Simulation summary

| compound | space group | functional | remark | result | measured |
|---|---|---|---|---|---|
| ordered SnSe0.75S0.25 | Pmn2_1, No. 31 | r2SCAN+rVV10 | - | energy above the convex hull 56 meV per atom; cohesive energy of the solid 3.56 eV/atom; ρ_calc 5.71 g/cm³; E_form (SOC) -0.423 eV/atom | - |
| AgRhSe2 | C2/m | DFT (r2SCAN) | - | energy above the convex hull 37 meV per atom; cohesive energy of the solid 3.69 eV/atom; ρ_calc 7.37 g/cm³ | - |
| Mn4Ta2O9 | Cc | r2SCAN+U | - | energy above the convex hull 15 meV per atom; ρ_calc 6.89 g/cm³; E_form (SOC) -2.602 eV/atom | Mn4Ta2O9 (hexagonal, Mn4Nb2O9 type, P-3c1): density = 6.81 g/cm³ (X-ray density) |
| CsRbNpBr6 | P-31c, No. 163 | r2SCAN+U | - | energy above the convex hull 50 meV per atom; ρ_calc 3.92 g/cm³ | - |
| YbCu2Mo3O12 | P2_1/m, No. 11 | r2SCAN+U | One compound that might be among its lowest competing phases, YbCuMo2O8 (from the Materials Project, space group Pbca, with 96 atoms in its primitive cell), went uncalculated, so the energy above the hull may be too low | energy above the convex hull 0.0 meV per atom | - |
| Li4FeHfO6 | C2 | r2SCAN+U | - | energy above the convex hull 38 meV per atom; ρ_calc 5.32 g/cm³; E_form (SOC) -2.432 eV/atom | - |
| chromium(III) sulfate | R-3, No. 148 | r2SCAN+U | - | energy above the convex hull 0.0 meV per atom; ρ_calc 3.08 g/cm³ | density = 3.012 g/cm³ (powder) |